First-principles data

At the DFT (r2SCAN) level, tetragonal BeCu2Cl4 (space group I-42m, No. 121) shows a net magnetic moment μ of 0.00 μB per atom. At the hybrid DFT (HSE06) level, SrTe3 (space group P-421m) shows a calculated lowest direct bandgap of 1.50 eV. According to PBE+D4, tetragonal Zn2MgS3 (space group I-4m2, No. 119) has an average electron effective mass of 0.19 m0. At the DFT (r2SCAN) level, rhombohedral ordered Zr0.5Ti0.5N (space group R-3m, No. 166) shows a density of states within about 0.2 eV of the Fermi energy of 0.396 states/eV per atom and an average Fermi velocity of 6.730 10⁵ m/s. At the optB86b-vdW level, monoclinic tellurium monoiodide (space group Cm, No. 8) shows a calculated lowest direct bandgap of 0.62 eV. As measured, TeI (α, P-1) has an optical gap of 1.32 eV (single crystal, 300 K, allowed transition, optical absorption). At the PBEsol level, m-ZrO2 with 2 Al and 1 O added and 2 Zr removed (q = −1, structure 705309) shows an E − E_start of -0.47 eV. At the r2SCAN+U level, orthorhombic Cr3Ag4K2O12 (space group Cmcm, No. 63) shows a net magnetic moment μ of 0.00 μB per atom. According to DFT (r2SCAN), MgCr3O6 (space group R3) has a volumetric mass density of 4.77 g/cc and a crystal binding energy relative to isolated atoms of 5.38 eV/atom. At the DFT-PBE level, cubic Ag3KBr4 (space group Pm-3m, No. 221) shows a polycrystalline transverse sound velocity of 1.325 km s⁻¹ and a Debye temperature (elastic) of 147.1 K. At the PET-MAD-S 1.6 (machine-learned potential) level, Hf2TiZrN4 (space group I-4m2) shows a formation energy from the elements of -1.93 eV/atom. At the DFT-PBE level, cubic TiMnSr2O6 (space group Fm-3m, No. 225) shows a volumetric mass density of 5.34 g/cc, an energy relative to the most stable decomposition products of 2 meV per atom and a crystal binding energy relative to isolated atoms of 5.84 eV/atom. According to hybrid DFT (HSE06), ilmenite-type zinc metasilicate (space group R-3, No. 148) has a calculated band gap of 6.06 eV. At the DFT-PBEsol level, wurtzite magnesium oxide (space group P6_3mc, No. 186) shows a modulus of rigidity (Hill average) of 41.05 GPa, a VRH Young's modulus of 109.8 GPa, a second-order elastic constant C11 of 190.9 GPa, a second-order elastic constant C12 of 102.2 GPa and a second-order elastic constant C13 of 97.56 GPa. In the lab, MgO (Fm-3m) shows a Young's modulus of 310 GPa (ceramic, 298 K). In the lab, MgO (rock salt, Fm-3m) shows a shear modulus of 130 GPa (293 K). At the DFT-PBE level, AlB2-type MgB2 (space group P6/mmm) shows a volumetric mass density of 2.64 g/cc, an energy relative to the most stable decomposition products of -14 meV per atom, a crystal binding energy relative to isolated atoms of 4.80 eV/atom and a DOS at the Fermi level of 0.23 per eV per atom. Experimentally, it has a density of 2.57 g/cm³ (hexagonal, 298 K) and a cohesive energy of 323.3 kcal/mol (derived from the formation enthalpy). At the GW (G₀W₀@PBE) level, rhombohedral Co2Zr2PSb (space group R3m, No. 160) (pressure: 4.5 GPa) shows a calculated band gap of 1.35 eV. According to DFT-PBE, trigonal MnLiNaS2 (space group P3m1, No. 156) has a net magnetic moment μ of 0.00 μB per atom. At the DFT-PBE level, CaRu2P2 (space group I4/mmm) shows a density of states within about 0.2 eV of the Fermi energy of 0.284 states/eV per atom. At the DFT-PBEsol level, trigonal Sn2NiPd (space group P-3m1, No. 164) shows a second-order elastic constant C13 of 96.80 GPa, a second-order elastic constant C33 of 199.0 GPa, a second-order elastic constant C44 of 75.77 GPa, a direction-averaged ωp of 6.883 eV, an in-plane Drude plasma frequency of 7.734 eV and a c-axis Drude plasma frequency of 4.742 eV. According to DFT-PBE, pyrite-type nickel diphosphide has a volumetric mass density of 4.91 g/cc, an energy relative to the most stable decomposition products of -31 meV per atom, a crystal binding energy relative to isolated atoms of 4.31 eV/atom and a DOS at the Fermi level of 0.11 per eV per atom. In the lab, NiP2 (Pa-3) shows a density of 4.7 g/cm³ (pyrite). According to DFT-PBEsol, cubic Sc3ZrN4 (space group Pm-3m, No. 221) has a polycrystalline transverse sound velocity of 5.848 km s⁻¹ and a Debye temperature (elastic) of 855.9 K. According to DFT (r2SCAN), cubic double perovskite TaScBa2O6 has a formation energy from the elements of -3.50 eV/atom. At the DFT (r2SCAN) level, CuS (space group P-3m1) shows a volume per atom of 17.5 Å3/atom. Experimentally, CuS (P63/mmc) has a volume of 17.01 Å³/atom (diffraction). According to r2SCAN+U+rVV10, rhombohedral NiTiO6H6 (space group R3, No. 146) has a net magnetic moment μ of 0.00 μB per atom. At the DFT (r2SCAN) level, hexagonal NiSrP (space group P-6m2, No. 187) shows a formation energy from the elements of -0.95 eV/atom.